At the PET-MAD-S 1.6 (machine-learned potential) level, Cs2CaI4 (I4/mmm, tetragonal) shows a volume of 51.8 Å³ per atom. At the DFT-r2SCAN level, Mo5Ni2 (C2/m) shows a volume of 14.3 Å³ per atom. At the revTPSS level, Ag4CdHgBr8 (Amm2) shows a volume of 34.2 Å³ per atom. At the DFT-r2SCAN level, SrNiIrAs2 (I-4m2, tetragonal) shows a volume of 19.4 Å³ per atom. According to MACE-MPA-0 (machine-learned potential), Ba2PbUO6 (Fm-3m, cubic) has a volume of 18.7 Å³ per atom. At the DFT-PBEsol level, Mn3WV8 (P-4m2, tetragonal) shows a volume of 13.0 Å³ per atom. At the HSE06+D3 level, hafnium trisulfide (P2_1/m, monoclinic) (+2% uniaxial strain parallel to [100]) shows a volume of 20.9 Å³ per atom. At the vdW-DF-cx level, rhombohedral BaTiO3 (R3m) shows a volume of 12.9 Å³ per atom. Measurements on BaTiO3 (R3m) find a volume of 12.84 Å³/atom (diffraction). At the DFT-r2SCAN level, Zr2AlC MAX phase (P6_3/mmc, hexagonal) shows a volume of 17.4 Å³ per atom. According to r2SCAN+rVV10, CdIn4P4S (R3m, rhombohedral) has a volume of 25.4 Å³ per atom. According to DFT-PBEsol, Sc3Hf2AlRh6 (Immm, orthorhombic) (under biaxial strain of -1.2% in the (010) plane) has a volume of 15.9 Å³ per atom. According to HSE06+D3, BPS4 (I222) (remark: doubtful: it relaxed to a cell whose proportions differ from the given one's by over 8%) has a volume of 23.4 Å³ per atom. In the lab, BPS4 (I222) shows a volume of 22.15 Å³/atom (diffraction). According to DFT-r2SCAN, BaZnTi2N4 (P3_121, trigonal) has a volume of 14.4 Å³ per atom. According to DFT-PBEsol, TiAu4 (Pnma, orthorhombic) (under biaxial strain of -0.75% in the (001) plane) has a volume of 16.4 Å³ per atom. At the DFT-PBEsol level, Nb3V2Te4 (C2/m) shows a volume of 20.2 Å³ per atom. According to r2SCAN, at 300 K with vibrations, C15 ZrMo2 (Fd-3m, cubic) has a volume of 18.4 Å³ per atom. Experimentally, it has a volume of 18.15 Å³/atom (diffraction). According to PET-OMAD-S (machine-learned potential), CdZn6Se7 (R3m) has a volume of 23.1 Å³ per atom. According to HISS, TaMn4Ru (F-43m) has a volume of 12.0 Å³ per atom. At the LAK level, CeB6 (Pm-3m) shows a volume of 10.2 Å³ per atom. When it is measured, the volume is 10.14 Å³/atom (298 K, diffraction). At the r2SCAN+rVV10 level, Rb2CdGeTe4 (I-42m) shows a volume of 34.8 Å³ per atom. According to r2SCAN+rVV10, Sb2O3F3 (R32, rhombohedral) has a volume of 15.1 Å³ per atom. According to PET-OMAD-S (machine-learned potential), CdZn2SeTe2 (P2, monoclinic) (+2.4% uniaxial strain parallel to [010]) has a volume of 25.2 Å³ per atom. According to r2SCAN+rVV10, Tl5Sn3Br12 (P-62m, hexagonal) has a volume of 33.9 Å³ per atom. According to DFT-PBEsol, scandium niobate (I4_1/amd, tetragonal) has a volume of 12.9 Å³ per atom.